| Formula | Space group | Case | Functional | Atomic volume [Å3/atom] | experiment |
|---|---|---|---|---|---|
| MgS₆Sr₅ | C2/m | - | r²SCAN | 26.0 | - |
| BiCaCuSe₃ | P2₁/m | - | r2SCAN+rVV10 | 24.6 | - |
| chalcopyrite copper indium sulfide | I4̄2d | - | GGA-PBEsol | 20.8 | volume 21.20 Å³/atom (diffraction) |
| Bi₃Ca₇O₂ | I4/mmm | +0.8% biaxial strain in the (001) plane | HSE | 25.6 | - |
| cubic BAs | F-43m | - | HSE06+D3 | 13.2 | volume 13.63 Å³/atom (diffraction) |
| GeInTi₂ | P4/mmm | - | GGA-PBEsol | 16.8 | - |
| ordered AgGa₀.₅Al₀.₅ | R3m | - | r²SCAN | 16.7 | - |
| AgSc23Te12S24 | Pmm2 | - | HSEsol | 24.4 | - |
| ordered In₀.₈₇₅Ga₀.₁₂₅Sb | P4̄m2 | - | GGA-PBEsol | 33.9 | - |
| SrLu2HfO6 | R-3 | -1% biaxial strain in the (0001) plane | r²SCAN | 14.7 | - |
| GaLa₃Se₂ | Immm | - | r2SCAN+rVV10 | 29.2 | - |
| silver tetrathiophosphate (Ag₃PS₄) | Pmn2₁ | - | PET-OMAD-S (machine-learned potential) | 20.5 | volume 21.32 Å³/atom (diffraction) |
| C₈H₁₆CuN₄O₂ | P1̄ | - | r2SCAN+rVV10 | 8.5 | - |
| CeScCdH7 | P4/nmm | - | r2SCAN+rVV10 | 10.8 | - |
| S₃TaTeZr | P3m1 | - | rVV10 | 23.3 | - |
| ordered Ta₀.₅Nb₀.₅RuCoAl | P4̄m2 | 2 + 2 superlattice | SOGGA | 13.6 | - |
| Cs4Au2SbAs | Amm2 | - | PBEsol+D3(BJ) | 34.7 | - |
| ordered La₃PTe₀.₅S₁.₅ | C2/m | - | r2SCAN+rVV10 | 27.4 | - |
| B₄Co₂Nb | Immm | - | PET-OMat-S (machine-learned potential) | 8.6 | - |
| antimony phosphide (SbP) | C2/m | at 0.5 GPa | PET-OMAD-S (machine-learned potential) | 25.7 | - |
| CsMo₂O₈Pu | P3̄m1 | - | r2SCAN+U | 22.1 | - |
| Br₂SeY₂ | R3̄m | - | r2SCAN+rVV10 | 27.5 | - |
| Y2NiSiO6 | C2/c | - | r2SCAN+U | 13.0 | - |
| CSi₇ | Pm | - | GFN1-xTB (tight binding) | 18.9 | - |